Calculated properties

When delafossite LaCuO2 is calculated with r²SCAN, the mean atomic volume is 18 Å3/atom. When it is measured, the volume is 18.10 Å³/atom (diffraction).

We ran r²SCAN on Hf3Ge2SiO12 (space group C2/c, no. 15) and found that its mean atomic volume is 10 Å3/atom.

When ordered In0.75Al0.25N (space group P-43m, no. 215) ((001) in-plane biaxial strain of -1%) is calculated with r²SCAN, the mean atomic volume is 14 Å3/atom.

When Sr2ZnWO6 (strontium zinc tungstate) (space group I4/m, no. 87) is calculated with HSE, the mean atomic volume is 12 Å3/atom. As measured, Sr2ZnWO6 (Fm-3m) has a volume of 12.59 Å³/atom (diffraction).

When Y4GeS3 (space group Pm-3m, no. 221) is calculated with r²SCAN, the mean atomic volume is 22 Å3/atom.

When C16H13CuIN2P (space group P-1, no. 2) is calculated with r²SCAN+rVV10, the mean atomic volume is 11 Å3/atom.

We ran r²SCAN on GaHf3N2 (space group P6_3/mmc, no. 194) and found that its mean atomic volume is 14 Å3/atom.

When HgSnS (space group Cmcm, no. 63) is calculated with r²SCAN+rVV10, the mean atomic volume is 26 Å3/atom.

We ran r²SCAN on Hg3Tl (space group Pm-3m, no. 221) and found that its mean atomic volume is 27 Å3/atom. As measured, it has a volume of 24.72 Å³/atom (diffraction).

When H4Si3O4 (space group P21) is calculated with r²SCAN+D4, the mean atomic volume is 12 Å3/atom.

We ran BEEF-vdW on SrAuAl2Ge (space group I4mm, no. 107) and found that its mean atomic volume is 22 Å3/atom.

We ran r²SCAN+rVV10 on EuZrI6 (space group C2/c, no. 15) and found that its mean atomic volume is 42 Å3/atom.

We ran r²SCAN on Ga7NP6 (space group I-4m2, no. 119) and found that its mean atomic volume is 19 Å3/atom.

We ran r²SCAN on Ca3IrO5 (space group Pnma, no. 62) and found that its mean atomic volume is 13 Å3/atom.

We ran LAK on RbCl2F (space group P4/mmm, no. 123) and found that its mean atomic volume is 26 Å3/atom.

We ran rVV10 on ordered PtSe1.2Te0.8 (space group P-3m1, no. 164) and found that its mean atomic volume is 24 Å3/atom.

We ran optB88-vdW on C15 LaCo2 and found that its mean atomic volume is 16 Å3/atom.

When K4Fe2O5 (space group P2_1/c, no. 14) is calculated with r²SCAN, the mean atomic volume is 17 Å3/atom.

When RbKAuAs (space group Ama2, no. 40) (P = 6 GPa) is calculated with r²SCAN, the mean atomic volume is 26 Å3/atom.

When LaCo2B2 (space group Fddd, no. 70) is calculated with GGA-PBEsol, the mean atomic volume is 13 Å3/atom.

When Zr2Ru3IrSi3 (space group Amm2) is calculated with GGA-PBEsol, the mean atomic volume is 15 Å3/atom.

When Hf2CoCu3Al2 (space group P3m1) (+1.6% uniaxial strain along [11-20]) is calculated with MACE-MPA-0 (machine-learned potential), the mean atomic volume is 15 Å3/atom.

When Co3Cd2 (space group P4/mmm, no. 123) is calculated with r²SCAN, the mean atomic volume is 15 Å3/atom.

When CsBa2F5 (space group I4/mmm) is calculated with GGA-PBEsol, the mean atomic volume is 22 Å3/atom.